Formula & Symmetry & Case & Functional & Remark & Result & experimental value \\
\hline
LaCuPb & P63/mmc, hexagonal & - & r2SCAN meta-GGA & - & mass density 8.76 g cm⁻³; cohesive energy of the solid 4.08 eV atom⁻¹; N(E_F) 0.16 per eV per atom & - \\
ThTc2 & Fd-3m & - & r2SCAN meta-GGA & - & mass density 12.22 g cm⁻³; energy above the lowest-energy combination of other phases 65 meV per atom; cohesive energy of the solid 6.22 eV atom⁻¹; N(E_F) 1.12 per eV per atom & - \\
PbV2O7 & R-3, rhombohedral & - & r2SCAN+U & - & magnetization M 0.00 μB per atom & - \\
ordered Sn0.5Ge0.5O2 & - & two-dimensional crystal, +1.6% uniaxial strain along the shortest lattice vector, other dimensions fixed & rigid-ion Morse (force field) & - & lowest optical-branch frequency at the BZ center (negative for an imaginary mode) 122.7 cm⁻¹ & - \\
CuGaSe2, doped with 10^19 cm⁻³ Mg, grown at 400 °C with anion share 1 and copper share 0.1 & - & - & VASP (PBEsol with hybrid band edges) & a lower limit & log₁₀ of the solute saturation concentration in cm⁻³ 21.50 & - \\
CsSnI3 & R-3, rhombohedral & - & HSE06 hybrid DFT & - & calculated smallest valence-to-conduction band separation at the same k-point 3.66 eV; mass density 3.75 g cm⁻³; energy above the lowest-energy combination of other phases 26 meV per atom & - \\
LiV3N4 & Pnnm, orthorhombic & - & r2SCAN meta-GGA & - & ΔE_f -1.20 eV atom⁻¹ & - \\
ε-TaN & P-62m, hexagonal & - & HSE06, intrinsic part, bands filled at 300 K & - & spin Hall conductivity σ_SH from the HSE06 hybrid functional -101 ħ/e S/cm; HSE06 intrinsic SHC for a spin current polarized along its flow direction 13 ħ/e S/cm & - \\
ZnSe & - & biaxially strained by -2% in the (001) plane & HSE06@PBE & - & calculated band gap 2.40 eV & unstrained ZnSe (F-43m): band gap = 2.8 eV (bulk) \\
Li6NBr3 & Fm-3m, cubic & - & r2SCAN+rVV10 & - & cell volume per atom 17.7 A^3/atom & volume = 17.59 Å³/atom (diffraction) \\
SrPbHf2O6 & Imm2 & - & r2SCAN+rVV10 & - & cell volume per atom 13.7 A^3/atom & - \\
BaUO4 & R-3m & - & r2SCAN+rVV10 & - & magnetization M 0.00 μB per atom & - \\
NaCl-type HgPo & - & - & DFT (PBEsol) & - & mass density 11.62 g cm⁻³; N(E_F) 0.59 per eV per atom & density = 11.1 g/cm³ (halite type) \\
LaAl2Si2 & P-3m1 & - & r2SCAN meta-GGA & - & ρ(300 K) 20.5 μΩ cm & - \\
La2GaGe2 & Amm2, orthorhombic & - & DFT-LDA & - & magnetization M 0.00 μB per atom & - \\
K2S3 & Cmc21, orthorhombic & (100) slab, 7.3 Å slab & PET-MAD-S 1.6 (machine-learned potential) & - & surface energy σ 0.28 J/m² & - \\
CaHf(BO3)2 & R-3, rhombohedral & - & r2SCAN meta-GGA & - & calculated smallest valence-to-conduction band separation at the same k-point 5.71 eV & - \\
Be2SiS4 & Pmn21, orthorhombic & - & r2SCAN meta-GGA & - & magnetization M 0.00 μB per atom & - \\
TiMoN2 & P-6m2, hexagonal & - & r2SCAN meta-GGA & - & electronic DOS in a window of about ±0.2 eV centered on the Fermi energy 0.553 states/eV per atom; average band velocity magnitude at E_F 2.476 10⁵ m/s; intraband plasma frequency ω_p (isotropic average) 3.470 eV; Drude plasma frequency for light polarized in the basal plane 3.722 eV; ω_p ∥ c 2.902 eV; ρ_0λ averaged over transport directions 11.30 10⁻¹⁶ Ω m² & - \\
Li3IrAl2 & P-3m1 & - & anisotropic Eliashberg theory in PBEsol & - & anisotropic Eliashberg T_c 1.8 K & - \\
BaPb2F6 & P321, trigonal & - & PBE0 & - & calculated smallest valence-to-conduction band separation at the same k-point 5.76 eV; mass density 7.17 g cm⁻³; energy above the lowest-energy combination of other phases 34 meV per atom & - \\
fluorite-type TiH2 & - & - & MS2 & - & electronic DOS in a window of about ±0.4 eV centered on the Fermi energy 0.451 states/eV per atom & - \\
CaMgS2 & P4/mmm, tetragonal & - & PET-OMAD-S (machine-learned potential) & - & v_t (polycrystal) 4.078 km/s; θ_D from the mean sound velocity 494.7 K & - \\
ordered Ge0.25Si0.75O2 & Cmmm, orthorhombic & substitutional Nb impurity at the Ge site, 1 out of 4 & PBE0+D3(BJ)-ATM & - & calculated ε(lowest unoccupied) − ε(highest occupied) 3.449 eV; net spin magnetisation per cell 1 Bohr magnetons; maximum spin magnetic moment on a single atom 0.476 Bohr magnetons & - \\
CrB-type CaSi & - & - & DFT (PBEsol) & - & cell volume per atom 23.1 A^3/atom & volume = 24.22 Å³/atom (diffraction) \\
Ga2AlBN4 & P-42m, tetragonal & biaxially strained by +0.75% in the (001) plane & DFT (PBEsol) & - & ε_⊥ (normal to the (001) plane) -0.761 % & - \\
HfSn3Se6S2 & - & sheet & r2SCAN meta-GGA & - & calculated E_g (direct) 0.651 eV & - \\
KZnP & P63/mmc, hexagonal & - & r2SCAN, averaged at 300 K & - & average effective mass of holes 0.45 m_e & - \\
Rh2IrPt4Cu2 & I4/mmm, tetragonal & - & r2SCAN+rVV10, from the optical spectrum & - & plasma frequency of the conduction electrons 6.32 eV & - \\
SrPtCd & P-62m, hexagonal & - & DFT-LDA & - & mass density 9.70 g cm⁻³; N(E_F) 0.28 per eV per atom & - \\
AlSe & P63/mmc, hexagonal & - & r2SCAN+rVV10 & - & ΔE_f -0.82 eV atom⁻¹ & - \\
Cs2Hf(BO3)2 & R-3m & - & r2SCAN+rVV10 & - & frequency of the lowest-lying optic mode at the zone centre 80 cm⁻¹; highest Γ-point phonon frequency including LO–TO splitting 1344 cm⁻¹ & - \\